Crystal, Symmetry, System, Method, Result, observed
TaMn2In, P4/mmm, spins ferromagnetic, DFT (PBEsol), lattice parameter a 3.145 Å; unit-cell parameter c 5.988 Å; density 11.38 g/cc; mean nearest-neighbor separation 2.644 Å, -
B2AsSb, R3m, -, DFT (r2SCAN), lattice parameter a 3.558 Å; unit-cell parameter c 17.46 Å; density 5.681 g/cc; mean nearest-neighbor separation 2.121 Å, -
Pt2 S2 Se4 Ta1, "P3m1, #156", -, r²SCAN+D3(BJ), lattice parameter a 3.589 Å; unit-cell parameter c 17.13 Å, -
Ba2 In1 Te5 Y1, "Cmc21, #36", -, DFT-LDA, lattice parameter a 4.465 Å; b-axis lattice constant 19.747 Å; unit-cell parameter c 13.778 Å, "a = 4.514, b = 20.087, c = 14.093 Å (153 K, X-ray diffraction, on the paper's own axes)"
Mo1 Ru3 V2, "P4/mmm, #123", -, DFT (PBEsol), lattice parameter a 2.882 Å; unit-cell parameter c 9.818 Å; density 10.21 g/cc; mean nearest-neighbor separation 2.557 Å; shortest interatomic distance d_min 2.496 Å, -
HfAuCu4, F-43m, "Nb substituting for Hf, 1 in 4", DFT (r2SCAN), lattice parameter a 6.872 Å; average nearest-neighbor distance at the 16-coordinate dopant site 2.868 Å; per-atom volume change ΔV/V0 -0.744 %, -
La2 O2 Zn1, "I4/mmm, #139", -, DFT (r2SCAN), lattice parameter a 4.148 Å; unit-cell parameter c 12.77 Å, -
chalcopyrite ZnSnP2, I-42d, "As substituting for Zn, 1 in 8", DFT (r2SCAN), lattice parameter a 5.694 Å; unit-cell parameter c 11.38 Å; average nearest-neighbor distance at the 4-coordinate dopant site 2.531 Å; per-atom volume change ΔV/V0 2.179 %, -
Ta15Ru, Pm-3m, -, DFT (r2SCAN), lattice parameter a 6.567 Å, -
Mo1 Se8 V2 W1, "Cm, #8", (100) plane strained biaxially by -2.4%, r²SCAN+D3(BJ), lattice parameter a 13.01 Å; b-axis lattice constant 3.229 Å; unit-cell parameter c 11.18 Å; density 7.242 g/cc; mean nearest-neighbor separation 2.462 Å; minimum distance from V to its nearest neighbors 2.406 Å, -
Cd1 Ge2, "R-3m, #166", -, DFT (r2SCAN), lattice parameter a 3.938 Å; unit-cell parameter c 15.06 Å; density 6.347 g/cc; mean nearest-neighbor separation 2.687 Å; average bond length from Cd to its 8 closest atoms 3.014 Å, -
Au1 In1, "Pnma, #62", under uniaxial strain of +3.6% in the [100] direction, DFT (r2SCAN), lattice parameter a 7.103 Å; b-axis lattice constant 3.831 Å; unit-cell parameter c 6.273 Å; density 12.13 g/cc; mean nearest-neighbor separation 2.816 Å; minimum distance from Au to its nearest neighbors 2.816 Å, -
Zn2PN3, Cmc21, +2% biaxial strain in the (001) plane, hybrid DFT (HSE06), lattice parameter a 9.548 Å; b-axis lattice constant 5.573 Å; unit-cell parameter c 4.862 Å; density 5.231 g/cc; mean nearest-neighbor separation 1.769 Å; minimum distance from N to its nearest neighbors 1.619 Å, "Zn2PN3 (Cmc21): a = 9.378, b = 5.477, c = 4.924 Å (powder X-ray diffraction, on the paper's own axes)"
C2 Ge3 Si3, "Pmm2, #25", -, DFT (r2SCAN), lattice parameter a 3.522 Å; b-axis lattice constant 3.561 Å; unit-cell parameter c 10.10 Å; density 4.274 g/cc; mean nearest-neighbor separation 2.136 Å, -
1:2 ordered perovskite barium magnesium tantalum oxide, -, -, revTPSS, lattice parameter a 5.780 Å; unit-cell parameter c 7.102 Å, "a = 5.782, c = 7.067 Å (trigonal)"
bismuthinite (bismuth sulphide), -, -, PBE0, lattice parameter a 11.720 Å; b-axis lattice constant 3.978 Å; unit-cell parameter c 11.192 Å, "a = 11.316, b = 3.971, c = 11.178 Å (diffraction, on the paper's own axes)"